Computed values

r2SCAN run on NiErSi3 (space group Cmmm) finished: bulk modulus B = 132 GPa
HSE06+SOC run on Ti(TeO3)2 (space group P21/c), electrons finished: (S²σ/τ)_max at room temperature subject to abs(S) ≥ 100 μV/K = 6.4 ×10¹⁰ W/(m K² s)
r2SCAN run on Zn2BO4H (space group P21) finished: maximum longitudinal piezoelectric modulus e = 0.78 C/m2, longitudinal piezoelectric d constant maximised over direction = 8.5 pC/N, max. piezo charge constant d (shear mode) = 14.5 pC/N, absolute value of the hydrostatic piezoelectric charge coefficient = 13.2 pC/N, max. longitudinal piezo voltage constant g = 167 mV m/N, highest thickness coupling coefficient k_t² = 8.2 %
r2SCAN run on Cu3Mn (space group I4/mmm) finished: product of resistivity and electron mean free path along the least favourable axis = 10.7 ×10⁻¹⁶ Ω m², transport spin polarization Pt = 52 %
r²SCAN+rVV10 run on TlHBr (space group Immm) finished: Bader partial charge averaged over Tl sites = 0.67 e, Bader partial charge averaged over H sites = -0.01 e, Bader partial charge averaged over Br sites = -0.66 e
r2SCAN run on silver lanthanum molybdate (space group I-4) finished: maximum thickness-shear electromechanical coupling coefficient k² = 2.0 %, maximum e31,f = 0.37 C/m2, largest piezoelectric energy harvesting (PEH) figure of merit = 1.2 GPa
r2SCAN run on NiUB4 (space group I4/mmm) finished: average volume per atom = 10 Å3/atom
HSE06 run on β-MoGe2 (space group I4/mmm), -3.6% uniaxial strain along [100] finished: average volume per atom = 15 Å3/atom [measured: unstrained MoGe2 (Pnma): volume = 15.65 Å³/atom (diffraction)]
r2SCAN run on Co2MnV (space group P4/mmm) finished: unscreened Drude plasma frequency ħω_p = 4.02 eV, minimum unscreened ħω_p over polarizations = 3.89 eV, ħω of the lowest plasmon = 12.65 eV, solar absorptance at zero transmittance = 39 %, visible light transmission (VLT) through a 10 nm film = 12 %, width of the energy range where the principal components of Re ε differ in sign = 0.00 eV
HSE06 run on PdPtRhZr (space group Pmmm) finished: lowest optical-branch frequency at the BZ center (negative for an imaginary mode) = 128.0 cm-1
Boltzmann equation in PET-OMat, on a structure that the potential relaxed and DFT didn't run on nickel pyrovanadate (space group P21/c), temperature: 300 finished: κC/(κP + κC) at room temperature (phonon BTE, ML potential) = 8.23 %, relative weight of the four-phonon channel in the scattering of phonons that carry heat, from MLIP-based Boltzmann transport at room temperature = 4.7 %, phonon mean free path at which the normalized cumulative κL reaches 0.5 (BTE with an MLFF, T = 300 K) = 45.9 nm, κ_lat (a axis, 300 K, MLIP-BTE) = 5.35 W/(m·K), lattice thermal conductivity κb at room temperature from BTE calculations with an ML potential = 6.02 W/(m·K), κL along c at room temperature (MLIP-BTE) = 5.94 W/(m·K)
r2SCAN run on CuRbC2 (space group P4/mmm) finished: vib. free energy (50 K) = 68 meV/atom, vib. free energy (100 K) = 63 meV/atom, vib. free energy (200 K) = 42 meV/atom, vib. free energy (298 K) = 13 meV/atom, vib. free energy (600 K) = -112 meV/atom, vib. free energy (1000 K) = -333 meV/atom